Computed values

Task: estimate the GGA-PBEsol result for orthorhombic O4Rb2SbTl (No. 44).
Answer: softest optical mode frequency at q = 0 (negative if unstable) -64.94 1/cm, average electronic part of the relative permittivity 3.677 and direction-averaged n(0) 1.917

Task: estimate the CAM-B3LYP result for CdSb-type AsZn (structure relaxed at the r²SCAN level).
Answer: theoretical E_g^dir 3.66 eV

Task: estimate the optB88-vdW result for Lu2InGaN4 (Amm2).
Answer: theoretical minimum direct energy gap 1.372 eV

Q: What does r²SCAN give for Mo migration by the interstitial mechanism in Y3Al5O12 (Ia-3d) (garnet, charge +2, unpaired electrons: 2)?
A: The 3D migration barrier is 1.07 eV.

Task: estimate the r²SCAN result for Sr2PtInO6 (P21/c).
Answer: DOS at the Fermi level (SOC included) 0.55 per eV per atom

Task: estimate the r²SCAN result for alpha-cristobalite GeO2 (P41212) (-1.5% biaxial strain in the (100) plane).
Answer: softest optical mode frequency at q = 0 (negative if unstable) 72.81 1/cm, average electronic part of the relative permittivity 2.819 and direction-averaged n(0) 1.679
Measurements on unstrained GeO2 (P42/mnm) find an electronic permittivity of 4.1 (in the basal plane). Measurements on unstrained GeO2 (quartz, P3121) find a refractive index of 1.735.

Task: estimate the HSE06 + SOC result for holes in monoclinic GeO8SrV2 (No. 15).
Answer: Seebeck coefficient α for a doping density of 1e+18/cm³ at 900 K 800 μV K⁻¹, Seebeck coefficient α for a doping density of 1e+19/cm³ at 900 K 601 μV K⁻¹, Seebeck coefficient α for a doping density of 1e+20/cm³ at 900 K 403 μV K⁻¹ and Seebeck coefficient α for a doping density of 1e+21/cm³ at 900 K 205 μV K⁻¹

Task: estimate the HSE result for Mo vacancy in Bi10Mo3O24 (C2) (remark: further charges may be stable; From another starting structure this defect rearranged the whole cell, so a lower form exists, its energies are upper limits, and its levels may be wrong).
Answer: (6-/3-) thermodynamic transition level above the valence band edge 2.21 eV and (6-/3-) thermodynamic transition level below the conduction band edge 1.61 eV

Task: estimate the r²SCAN result for monoclinic Ag3Au2Zn9 (No. 12).
Answer: nearest-neighbour Zn–Zn distance 2.50 Å, shortest Au–Zn bond length 2.65 Å, shortest Ag–Zn bond length 2.68 Å and nearest-neighbour Ag–Ag distance 2.70 Å

Task: estimate the r²SCAN+rVV10 result for triclinic C42H24N4 (No. 2).
Answer: energy above hull (E_hull) 234 meV atom⁻¹, energy of cohesion 5.61 eV per atom and crystal density 1.39 g/cm3

Task: estimate the r²SCAN result for cubic Ge6Rh7Sc4 (No. 229).
Answer: modulus of rigidity 93.0 GPa, Young modulus 235 GPa, transverse contraction ratio 0.26, crystal density 8.28 g/cm3, K 166 GPa and universal anisotropy 0.01
Experimentally, Ge6Rh7Sc4 (Im-3m) has a density of 8.269 g/cm³ (U4Re7Si6 type, 293 K).

Q: What does r²SCAN+rVV10 give for a-In0.73W0.17Al0.1O1.75 (remark: a learned potential made the glass)?
A: The volumetric mass density is 6.62 g/cm3.

Q: What does r²SCAN+rVV10 give for a cubic BN(110)/cubic LaAlO3(100) junction, fit 2?
A: The separation work is 1.90 J m⁻², the shortest interatomic distance across the interface is 1.60 Å and the dipole potential step across the interface is 2.23 eV.

Task: estimate the PET-MAD-S 1.6 (machine-learned potential) result for hexagonal AlN2SiTi4 (No. 187).
Answer: softest optical mode frequency at q = 0 (negative if unstable) 117.4 1/cm

Q: What does mBEEF give for an Al-on-Ge substitution (6-fold site) in monoclinic Cs2Ge3Te5 (No. 12) (substitution level 1/9)?
A: The theoretical energy gap between occupied and unoccupied states is 0.000 eV.

Q: What does LAK give for trigonal LiRhTe2 (No. 164) (remark: doubtful: it includes the strain energy of another functional's geometry)?
A: The enthalpy of formation is -0.63 eV per atom.